Simulation summary

Calculations on rocksalt ScSb with MACE-MPA-0 (machine-learned potential) yield a mean atomic volume of 26 Å^3/atom. In experiments on ScSb (Fm-3m), the volume is 25.05 Å³/atom (diffraction).
Calculations on orthorhombic CdIBr in #59 with r²SCAN+rVV10 yield a mean atomic volume of 34 Å^3/atom.
With r²SCAN+rVV10, we obtain for monoclinic Ba2PdUO6 in #12 a mean atomic volume of 16 Å^3/atom.
With r²SCAN, we obtain for rhombohedral TlLuS2 in #166 a mean atomic volume of 25 Å^3/atom.
With GGA-PBE, we obtain for FeSb3 skutterudite a mean atomic volume of 24 Å^3/atom.
With GGA-PBE, we obtain for Sn2Ge5Si in P3m1 a mean atomic volume of 26 Å^3/atom.
With vdW-DF-cx, we obtain for orthorhombic BN in #42 (+1% biaxial strain in the (010) plane) a mean atomic volume of 9 Å^3/atom. When unstrained BN (F-43m) is measured, the volume is 5.91 Å³/atom (diffraction).
Calculations on hexagonal CaPd3 in #194 (no spin) with r²SCAN yield a mean atomic volume of 17 Å^3/atom.
With GGA-PBEsol, we obtain for rhombohedral GeC in #166 a mean atomic volume of 12 Å^3/atom.
With r²SCAN, we obtain for orthorhombic Mn4AlB4 in #71 a mean atomic volume of 9 Å^3/atom.
Calculations on Cs3Co2(ClO4)Cl6 in Amm2 with r²SCAN+U+rVV10 yield a mean atomic volume of 25 Å^3/atom.
With PET-MAD-S 1.6 (machine-learned potential), we obtain for MgAl2O4 spinel in Fd-3m a mean atomic volume of 9 Å^3/atom. Experimentally, MgAl2O4 (Fd-3m) has a volume of 9.45 Å³/atom (diffraction).
With r²SCAN+U, we obtain for CaMn2O4 in Fddd a mean atomic volume of 12 Å^3/atom. Measurements on CaMn2O4 (Pbcm) find a volume of 10.82 Å³/atom (20 K, diffraction).
Calculations on trigonal SrMg2As2 in #164 with r²SCAN+rVV10 yield a mean atomic volume of 25 Å^3/atom.
Calculations on zincblende SnGe (-1.5% biaxial strain in the (001) plane) with r²SCAN yield a mean atomic volume of 28 Å^3/atom.
Calculations on monoclinic NaFe2F6 in #3 with r²SCAN+U yield a mean atomic volume of 12 Å^3/atom.